DFT results

| Crystal | Symmetry | Case | Functional | Result | experiment |
|---|---|---|---|---|---|
| ordered Rb₀.₅Na₀.₅Au | I4/mcm, tetragonal | - | r²SCAN+rVV10 | net spin moment 0.0 μB per atom | - |
| La₂YZr₂Si₄ | Pc, monoclinic | - | r²SCAN | largest site-resolved magnetic moment 0.48 μ_B; saturation magnetisation μ_0M_s 0.11 T; absolute DOS spin polarization at EF 23 %; energy of the lowest non-ferromagnetic order relative to the ferromagnetic state 12 meV per magnetic atom | - |
| ordered Mg₀.₅Cd₀.₅Se | P3m1, trigonal | - | PET-MAD-S 1.6+D3(BJ) (machine-learned potential) | V/N 27 Å³ per atom | - |
| BaNi₂F₆ | Pnma, orthorhombic | - | r²SCAN+U fit to orders | magnon bandwidth W from a fit to the energies of magnetic configurations 27 meV; Curie–Weiss temperature ΘCW from exchange parameters fitted to magnetic orderings -106 K; spin-wave speed c from a spin model fitted to the energies of magnetic orderings 12.8 km s⁻¹; MFA antiferromagnetic transition temperature T_N by energy-mapping analysis 105 K | - |
| alpha-YSF | P4/nmm | - | GGA-PBE | V/N 16 Å³ per atom | YSF (P63/mmc): volume 19.88 Å³/atom (diffraction) |
| gamma-indium(II) selenide | R3m, rhombohedral | 2D slab, 1L | PET-OMAD-S+D3(BJ) (machine-learned potential) | cleavage energy Ecl 0.5 J/m² | - |
| KBaBi | P-62m, hexagonal | - | r²SCAN+rVV10 | calculated density 4.82 g/cm3; formation energy with respect to competing phases 92 meV per atom; E_coh 2.75 eV per atom | - |
| K₂Na₂Li₂Te₅ | Imm2, orthorhombic | - | r²SCAN | V/N 31 Å³ per atom | - |
| LaCoSi | P4/nmm, tetragonal | - | GGA-PBE | largest site-resolved magnetic moment 0.41 μ_B; saturation magnetisation μ_0M_s 0.06 T; absolute DOS spin polarization at EF 36 %; energy of the lowest non-ferromagnetic order relative to the ferromagnetic state 1 meV per magnetic atom | - |
| YBiSnTe₄ | P2₁/m, monoclinic | - | r²SCAN+rVV10 | calculated density 6.17 g/cm3; formation energy with respect to competing phases 47 meV per atom; E_coh 3.62 eV per atom | - |
| NaCON | R-3c, rhombohedral | - | HSE06 | calculated band gap Eg 6.3 eV | optical gap 5.06 eV (powder, UV/Vis absorption edge) |
| Sn(SO₄)Cl₂ | P4/n, tetragonal | - | r²SCAN+rVV10 | net spin moment 0.0 μB per atom | - |
| zincblende Si₀.₅Ge₀.₅ | - | +1% (001) biaxial strain | LDA | mh* (harmonic average over directions) 0.155 m_0; energy relative to the unstrained structure 2.067 meV per atom; ⟨σ∥⟩ (tension positive) 1.585 GPa | - |
| K₂LiVO₄ | I-4, tetragonal | - | r²SCAN | formation energy from the elements -2.4 eV per atom | - |
| ordered KMgSb₀.₇₅P₀.₂₅ | I4mm, tetragonal | - | GGA-PBEsol | V/N 30 Å³ per atom | - |
| AlBP₂ | P3m1, trigonal | -3% uniaxial strain parallel to [1-100] | PET-OMat-S (machine-learned potential) | energy relative to the unstrained structure 7.092 meV per atom; tension-positive uniaxial stress -4.566 GPa | - |